## Ni$_5$CuGa$_4$ [#123]
PET-OMAD-S (machine-learned potential) results
volume: 11.7 Å³/atom

## Sr$_3$Pd$_3$Ga$_2$Sn [#38]
DFT (r2SCAN) results
volume: 23.5 Å³/atom

## langasite-type Ba$_3$Zn$_3$(TeO$_6$)(PO$_4$)$_2$
DFT (r2SCAN) results
volume: 14.3 Å³/atom
experimental value: volume = 14.28 Å³/atom (293 K, diffraction)

## LaTaNbGe2 [I-4m2]
DFT (r2SCAN) results
volume: 20.8 Å³/atom

## CoPdGe [#63]
DFT (r2SCAN) results
volume: 13.7 Å³/atom

## V$_2$SiMoC$_4$ [#156]
PET-OMat-S (machine-learned potential) results
volume: 11.6 Å³/atom

## Hf$_2$NbC$_2$ [#15]
DFT (r2SCAN) results
volume: 14.4 Å³/atom

## GeSiS3 [P21]
r2SCAN+rVV10 results
volume: 24.1 Å³/atom

## La2O2(SO4) [C2/c]
DFT (r2SCAN) results
volume: 13.8 Å³/atom

## Y3O [R-3c]
MACE-MPA-0 (machine-learned potential) results
volume: 23.3 Å³/atom

## Cs2Cd3Zr2S8 [P-1]
DFT (r2SCAN) results
volume: 29.9 Å³/atom

## CaPdPtIn$_2$ [#129]
DFT (r2SCAN) results
volume: 22.0 Å³/atom